Cadmium
Electron affinity: no stable anion

Indium
Electron affinity: 37 kJ/mol

Tin
Electron affinity: 107 kJ/mol

Antimony
Electron affinity: 101 kJ/mol

Tellurium
Electron affinity: 190 kJ/mol

Iodine
Electron affinity: 295 kJ/mol